At the CCSD(T) embedded in RPA+ level, Ni migration by the interstitial mechanism in Si2N2O (orthorhombic, charge +1, unpaired electrons: 1) (remark: The program warned of embedding_open_shell_cut; this method missed its lab check) shows a migration barrier (along [0 0 1]) of 0.19 eV.
In the lab, AgCuO2 (C2/m) shows a bulk modulus of 118.2 GPa (high-pressure X-ray powder diffraction to 36 GPa). At the r2SCAN level, AgCuO2 (space group P21/c) shows a bulk modulus of 101 GPa.